{"compound": "Sc₄Rh₂PdAu", "space_group": "R3̄m", "method": "r2SCAN", "Au 5d orbital occupancy per atom": 9.5, "EF-referenced center of mass of the occupied Au 5d partial DOS [eV]": -5.62}
{"compound": "AgMnPdO₄", "space_group": "Imma", "method": "r²SCAN+U", "remark": "without LO-TO splitting", "top zone-centre optical mode [cm⁻¹]": 593}
{"compound": "AgHg₂InSe₄", "space_group": "I4̄2m", "method": "HSE06", "calculated band gap Eg [eV]": 0.40}
{"compound": "stannite Cu₂HgSnS₄", "system": "under biaxial strain of +1.5% in the (001) plane, other dimensions fixed", "method": "PBEsol", "remark": "without LO-TO splitting", "top zone-centre optical mode [cm⁻¹]": 323}
{"compound": "PdCu₃", "space_group": "Pmm2", "method": "PBEsol", "electron-phonon coupling constant λ": 0.119, "electronic MFP λe (T = 300 K) [nm]": 32.59}
{"compound": "Mn3Si", "space_group": "Fm-3m", "method": "PBE0", "atomic volume [Å³ per atom]": 14.8, "measured": "volume 11.67 Å³/atom (diffraction)"}
{"compound": "SrTiO3", "space_group": "I4/mcm", "system": "C migration by the interstitial mechanism, tetragonal, charge +4", "method": "r2SCAN", "three-dimensional migration energy [eV]": 2.12}
{"compound": "K₄InNp₃Se₈", "space_group": "R3̄m", "method": "r²SCAN+rVV10", "magnetic moment [μB per atom]": 0.75}
{"compound": "Cu₅Al", "space_group": "Cmmm", "system": "at the lattice parameters of Ni₅Al", "method": "PBEsol", "frequency of the lowest Γ-point optical mode (negative values denote imaginary frequencies) [cm⁻¹]": 183.9}
{"compound": "Ag₂AsSe₃", "space_group": "Imm2", "method": "r²SCAN+rVV10", "first-neighbor distance r(As–Se) [Å]": 2.37, "first-neighbor distance r(Ag–Se) [Å]": 2.61}
{"compound": "SnPb₄S₂Te₃", "space_group": "Cm", "method": "SevenNet-0 (machine-learned potential)", "atomic volume [Å³ per atom]": 31.6}
{"compound": "silicon(IV) oxide", "space_group": "P6₃22", "system": "-1.6% [112̄0] uniaxial strain", "method": "TASK", "median energy of optical transitions [eV]": 17.25}
{"compound": "RbHg₅Br₁₁", "space_group": "C2/m", "method": "r²SCAN+rVV10", "effective mass of electrons [m0]": 0.37}
{"compound": "YMg₂Co", "space_group": "Cmcm", "method": "r2SCAN", "Curie-Weiss temperature θCW [K]": 217}
{"compound": "Sr₂MgAu₃Sn₄", "space_group": "P4̄m2", "system": "119Sn Mössbauer resonance", "method": "r2SCAN", "mean isomer shift δ with respect to CaSnO₃ or SnO₂ [mm/s]": 2.01}
{"compound": "ordered GaSb₀.₁₂₅As₀.₈₇₅", "space_group": "F4̄3m", "system": "electron carriers", "method": "r²SCAN + SOC", "remark": "The undoped crystal's own electrons and holes change the coefficient by 10 μV/K or more up to 10¹⁸ per cm³ at 900 K, and the second set's often at heavier doping and lower temperature too. Those values hang on the gap, and on giving electrons and holes the same relaxation time. r2SCAN usually makes a gap too narrow. HSE06 gives these bands a gap of 0.83 eV", "thermoelectric power (TEP) at 600 K with doping of 1e+18 per cubic centimetre [μV/K]": -208, "thermoelectric power (TEP) at 600 K with doping of 1e+19 per cubic centimetre [μV/K]": -86}
{"compound": "InCr(BO3)2", "space_group": "R-3", "method": "r²SCAN+U", "formation energy from the elements [eV per atom]": -2.46}
{"compound": "BeZn₃Se₄", "space_group": "P4̄3m", "system": "-1.5% [001] uniaxial strain", "method": "PBEsol", "mh* (harmonic average over directions) [m0]": 0.341, "strain energy per atom [meV atom⁻¹]": 0.929, "uniaxial stress σ (positive in tension) [GPa]": -0.843}
{"compound": "LaYb₂N₃", "space_group": "P6₃/mmc", "method": "r2SCAN", "atomic volume [Å³ per atom]": 15.0}
{"compound": "Cs3Pb2I7", "space_group": "I4/mmm", "method": "r²SCAN+rVV10", "first-neighbor distance r(Pb–I) [Å]": 3.12, "first-neighbor distance r(Cs–I) [Å]": 3.77}
{"compound": "Cu₃O₂(BO₃)", "space_group": "P2₁/c", "method": "r²SCAN+U", "maximum local moment m_max [μB]": 0.67, "magnetic polarization J [T]": 0.00, "energetic preference for ferromagnetism over the lowest-lying alternative ordering [meV per magnetic atom]": -9}
{"compound": "Ti6Ru7Al", "space_group": "R-3", "system": "(21-30) surface", "method": "r2SCAN", "work function φ [eV]": 3.85}
{"compound": "spinel CdRh₂O₄", "system": "(100) face, different surface termination", "method": "r2SCAN", "remark": "may be polar", "E_surf [J m-2]": 1.72}
{"compound": "SrLa₃In₄", "space_group": "P4/mmm", "method": "r2SCAN", "reflectivity for light of wavelength 450 nm [%]": 58, "reflectivity for light of wavelength 550 nm [%]": 65, "reflectivity for light of wavelength 633 nm [%]": 62, "reflectivity for light of wavelength 650 nm [%]": 61}
{"compound": "GdAuSe₂", "space_group": "P4̄2₁m", "method": "r2SCAN", "energy above the convex hull [meV atom⁻¹]": 83, "E_coh [eV per atom]": 4.42, "ρ_calc [g/cm^3]": 8.62, "ΔEf with SOC [eV per atom]": -1.281}
{"compound": "V₂Ru₃In", "space_group": "P4/mmm", "method": "r2SCAN", "atomic volume [Å³ per atom]": 14.5}
{"compound": "Y₆PdTe₂", "space_group": "P6̄2m", "method": "r²SCAN+rVV10", "Te 5p orbital occupancy per atom": 4.4, "EF-referenced center of mass of the occupied Te 5p partial DOS [eV]": -4.37}
{"compound": "Ir₂HfGa", "space_group": "P4/mmm", "method": "r2SCAN", "unscreened plasma frequency [eV]": 5.01, "root mean square (RMS) electron velocity on the Fermi surface [×10⁵ m/s]": 6.72, "interconnect figure of merit ρλ [×10⁻¹⁶ Ω m²]": 14.0, "ωp,min [eV]": 2.76, "Drude plasma energy (maximum over directions) [eV]": 7.76, "best-axis ρλ [×10⁻¹⁶ Ω m²]": 6.30}
{"compound": "vaterite-type YBO3", "space_group": "C2/c", "method": "r2SCAN", "ratio of bulk modulus to shear modulus": 1.72, "longitudinal acoustic velocity [km s⁻¹]": 8.33, "sound velocity vT (shear mode) [km s⁻¹]": 4.76, "mean sound velocity vm [km s⁻¹]": 5.29, "Debye temperature (ΘD) [K]": 711, "minimum lattice contribution to the thermal conductivity [W/m·K]": 2.0}
{"compound": "o-ScRuSi", "system": "(112) face", "method": "r2SCAN", "work function φ [eV]": 4.14}
{"compound": "Al2(CN2)3", "space_group": "R-3c", "system": "Er on Al's site, in equilibrium with the phases into which the crystal would decompose", "method": "r²SCAN with HSE06 band edges", "formation energy at the VBM for charge state 0 [eV]": 0.56}
{"compound": "AuIn₅Te₈", "space_group": "C2", "system": "(100) face, terminated by 2 Te (out of InTe₂) over In (out of InTe₂) and Te, from the bulk band edges", "method": "r²SCAN+rVV10", "CBM depth below vacuum [eV]": 4.69}